Computed values

Formula & Symmetry & Case & measured & Method & Result \\
\hline
ilmenite CdSnO$_3$ & #148 & - & band gap = 3.07 eV (ilmenite) & r²SCAN & computed minimum direct energy gap 1.900 eV \\
Sr$_{10}$CuRu$_4$O$_{20}$ & #87 & - & - & r²SCAN+U & energy above hull (E$_{hull}$) 0.0 meV/atom; ρ 5.75 g/cm3 \\
Sc$_{11}$Ir$_4$ & #225 & - & volume = 19.83 Å³/atom (diffraction) & r²SCAN & V/N 20 A^3/atom \\
YbPtGaAl & Pnma & (001) surface & - & RPBE & RPBE-calculated hydrogen adsorption energy ΔE_H* -0.42 eV \\
spinel CdIn$_2$O$_4$ & - & - & a = 9.167 Å (spinel) & AM05 & a-axis length 9.200 Å \\
SrPt2Bi4 & P42/mnm & - & - & r²SCAN+rVV10 & principal component of the electric field gradient at the strontium site -3.13 ×10²¹ V/m²; strontium electric field gradient (EFG) asymmetry parameter 0.88; size of the Sr NMR quadrupolar coupling C$_Q$ 23.0 MHz; highest-frequency Sr NQR line 3.59 MHz; principal component of the electric field gradient at the bismuth site -23.4 ×10²¹ V/m²; bismuth electric field gradient (EFG) asymmetry parameter 0.26 \\
Fr$_2$MnF$_5$ & #123 & - & - & r²SCAN+U & average electron effective mass 11.00 m_0 \\
LaYCu$_2$GeSi & #156 & - & - & r²SCAN & elastic constant C$_{11}$ 193 GPa; elastic constant C$_{12}$ 50.3 GPa; elastic constant C$_{13}$ 61.1 GPa; elastic constant C$_{33}$ 115 GPa; elastic constant C$_{44}$ 58.2 GPa; elastic constant C$_{14}$ 7.2 GPa \\